At the DSH level, ditantalum pentoxide in Cmmm ([001]–[100] shear strain: +1.5%) shows a computed energy gap of 4.65 eV. Experiment gives unstrained Ta2O5 (Amm2) a band gap of 4.0 eV (powder, diffuse reflectance).

At the r²SCAN+rVV10 level, BiTi2O6 in P-62m shows a computed energy gap of 0.00 eV.